Simulation summary

* InSiP in Imm2: r2SCAN+rVV10 bulk modulus 77 GPa
* C12H16AgBF4N4O2 in P-4: r2SCAN E_g (r2SCAN, no SOC) 5.27 eV
* MgNiO2 in P4/mmm: HSE06 theoretical E_g^dir 5.17 eV, mass density 5.22 g/cm³, decomposition energy ΔE_d (compound minus competing phases) 6 meV per atom
* Bi4Te3 (10-11) with an YSe (100) overlayer: r2SCAN+rVV10 (remark: this method failed a lab check: work of separation) ideal work of separation 1.03 J/m²
* InBi (indium monobismuthide) in P4/nmm: vdW-DF3-opt1 volume 29.7 Å3/atom [expt.: volume = 29.88 Å³/atom (diffraction)]
* cerium osmium silicide CeOsSi in P4/nmm: r2SCAN average interband ε₂ between 800 and 2500 nm 31
* Al2SiTe in I-42d: G0W0 with the Wannier-Mott model (from r2SCAN) (remark: with the binding by the Wannier-Mott model) theoretical optical band gap (G0W0-BSE) 1.83 eV, energy of the lowest-lying direct excitonic state at the G₀W₀+BSE level 1.83 eV
* Al2O3, La migration by the vacancy mechanism, corundum, on Al's site, paired with a vacancy of Al, charge -3: CCSD(T) embedded in RPA+ (remark: The lowest form has the vacancy as far from the guest as the definition allows, so they may repel, and be kept together only by the definition; this method missed its lab check) migration energy barrier for 3D percolation 2.83 eV
* WN (tungsten mononitride) in Cm, (100) slab, terminated by N over W: r2SCAN work function 4.75 eV [expt.: WN (phase not stated): work function = 5 eV]
* thallium calcium iodide TlCaI3 in Cmcm: HSE06 theoretical energy gap 4.17 eV
* MgGa2SiN4 in I-42m: r2SCAN formation enthalpy -0.98 eV atom⁻¹
* Gd7O12 in R-3: r2SCAN rms displacement of Gd along c at 298 K 0.081 angstrom, root-mean-square displacement of gadolinium perpendicular to the c axis at 298 K 0.089 angstrom, rms displacement of O along c at 298 K 0.091 angstrom, root-mean-square displacement of oxygen perpendicular to the c axis at 298 K 0.105 angstrom
* CsSbS2 in P2_1/c: HSE06 theoretical E_g^dir 2.77 eV
* Nb2TiC3 in C2/m, (010) surface, 9.3 Å film: WC density of states within about 0.2 eV of the Fermi energy 0.432 states/eV per atom
* GeSiTe glass (atomic ratio Ge:Si:Te = 12:31:57): r2SCAN (remark: a learned potential made the glass) static dielectric constant 12.620
* intermetallic Sr3Ca in Pm-3m: r2SCAN avg. Bader charge (Sr) 0.44 e, avg. Bader charge (Ca) -1.32 e
* TaVB4 in P6/mmm: r2SCAN worst-axis ρ_0λ 9.66 ×10⁻¹⁶ Ω m²
* YGeSe in I4/mmm: r2SCAN ε_2^inter(0.5 eV) 5.6, ε_2^inter(0.75 eV) 8.9, ε_2^inter(1 eV) 9.9, ε_2^inter(1.25 eV) 17, ε_2^inter(1.5 eV) 11, ε_2^inter(2 eV) 4.7
* francium plutonium oxide Fr2PuO4 in I4/mmm: r2SCAN m* of holes parallel to the (001) plane 3.1 m0
* zinc aluminum gallium selenide ZnAlGaSe4 in I-4: PBEsol formation enthalpy -0.70 eV atom⁻¹
* intermetallic LiLuPtPb in F-43m: r2SCAN distance between the nearest lithium and lutetium atoms 2.91 angstrom, distance between the nearest lithium and lead atoms 2.91 angstrom, distance between the nearest lutetium and platinum atoms 2.91 angstrom
* YScGe2O7 in C2: r2SCAN+D3(BJ)-ATM formation enthalpy -2.84 eV atom⁻¹
* hafnium tantalum selenide Hf2TaSe6, neutral Se vacancy (V(Se)) (next to 3 Hf) in a sheet, 27-site supercell: vdW-DF-cx (remark: doubtful) work function 5.01 eV
* TaZrCrRu in P4mm: WC magnetic moment per atom 0.12 μB per atom
* Ga3Al3Sb2PAs3 in Cm, +1.5% strain applied along the [100] axis: r2SCAN volume 24.5 Å3/atom
* Bi2InS4F in C2/m: r2SCAN+SOC Seebeck coefficient S (undoped, DOS scattering, 900 K) -747 μV/K
* K (110) with a MoSi2 (001) overlayer: r2SCAN+rVV10 ideal work of separation 1.05 J/m², shortest interfacial contact distance 3.17 angstrom, junction contact potential 2.19 eV
* YB3O6 (yttrium metaborate) in C2/c: r2SCAN+rVV10 formation enthalpy -2.93 eV atom⁻¹
* rubidium sodium bismuth chloride RbNa2BiCl6 in R3: r2SCAN+SOC r2SCAN+SOC band gap 3.41 eV
* silver magnesium gallium selenide AgMgGaSe3 in C222_1: GLLB-SC theoretical ΔE_g (smallest vertical gap minus band gap, GLLB-SC) 0.00 eV
* intermetallic Cr2Ni9Al in P4/mmm: r2SCAN distance between the nearest chromium and nickel atoms 2.49 angstrom, distance between the nearest nickel and aluminum atoms 2.49 angstrom, Ni–Ni nearest-neighbor distance 2.49 angstrom
* MgCN2 (magnesium carbodiimide) in R-3m, -1% strain applied along the [11-20] axis: PET-MAD-S 1.6 (machine-learned potential) direction-averaged lattice contribution to the thermal conductivity at 300 K 24.31 W m-1 K-1, lattice thermal conductivity perpendicular to the c axis at 300 K 23.05 W m-1 K-1, c-axis component of the lattice thermal conductivity tensor at 300 K 26.83 W m-1 K-1, Tr(κ_L)/3 at 300 K with zero isotopic mass variance 25.20 W m-1 K-1